Computed values

r²SCAN+rVV10 predicts that the strontium nickel copper antimonide Sr3Ni2Cu2Sb4 (No. 164) has a computed band gap E_g of 0.00 eV.
In the lab, CdGeP2 (I-42d) shows a band gap of 1.72 eV (chalcopyrite). HSE06 predicts that chalcopyrite cadmium germanium phosphide has a computed band gap E_g of 1.72 eV.
HSE06 predicts that Na2CrF4 (P21/c) has a computed band gap E_g of 3.66 eV.
HSE06 predicts that the tin tantalum oxide SnTa4O11 (No. 13) has a computed band gap E_g of 3.14 eV.
r²SCAN predicts that Ni2AgCu5 (Pmm2) (-3% uniaxial strain along [100], other dimensions held) has a computed band gap E_g of 0.00 eV.
r²SCAN predicts that intermetallic Sc3TiPd4 (No. 139) has a computed band gap E_g of 0.00 eV.
Measurements on unstrained PbO (tetragonal alpha-PbO, P4/nmm) find a band gap of 1.9 eV (optical measurement). HSE06 predicts that PbO (lead monoxide) (No. 225) (on the lattice of BaO) has a computed band gap E_g of 0.62 eV.
r²SCAN gives K2PbHfTe4 (P2/m) (at 1.5 GPa) a computed band gap E_g of 0.51 eV.
r²SCAN+rVV10 predicts that the barium strontium silver antimonide BaSrAgSb (No. 216) has a computed band gap E_g of 0.35 eV.
r²SCAN predicts that BaSrPbF6 (Imm2) (-1% uniaxial strain along [100]) has a computed band gap E_g of 5.41 eV.
HSE06+D3 gives NaGeN (No. 160) a computed band gap E_g of 2.82 eV.
PBEsol gives the barium lead fluoride BaPb2F6 (No. 71) a computed band gap E_g of 4.44 eV.
HSE06 gives ordered In0.25Ga0.75P0.75As0.25 (No. 38) (+1% uniaxial strain along [001], other dimensions held) a computed band gap E_g of 1.63 eV.
r²SCAN+rVV10 gives C14H7ClN4O5 (P-1) a computed band gap E_g of 2.46 eV.
HSE06 predicts that inverse trirutile Cr2TeO6(0 0 1) surface (4.6 Å film) has a computed band gap E_g of 2.62 eV.
HISS predicts that ordered Zn4Al0.5Ga0.5 (No. 12) (-0.5% biaxial strain in the (001) plane) has a computed band gap E_g of 0.00 eV.
GW (G0W0 from r²SCAN) predicts that the cadmium platinum fluoride CdPtF6 (No. 148) has a computed band gap E_g of 5.91 eV.
PBEsol gives intermetallic V3Au2 (No. 139) a computed band gap E_g of 0.00 eV.
PBEsol+SOC gives the lanthanum osmium germanide LaOs2Ge2 (No. 139) a computed band gap E_g of 0.00 eV.
When MgAl (phase not stated) is measured, the band gap is 0 eV (metallic, no gap). r²SCAN gives intermetallic MgAl (No. 123) a computed band gap E_g of 0.00 eV.
HSE06 predicts that 4H-germanium has a computed band gap E_g of 0.57 eV.
r²SCAN predicts that the copper germanide Cu7Ge (No. 225) has a computed band gap E_g of 0.00 eV.
HSE06 gives the lithium manganese oxide Li3Mn2O5 (No. 2) a computed band gap E_g of 2.74 eV.
HSE06 gives Ba2Ge2Se5 (No. 62) a computed band gap E_g of 2.01 eV.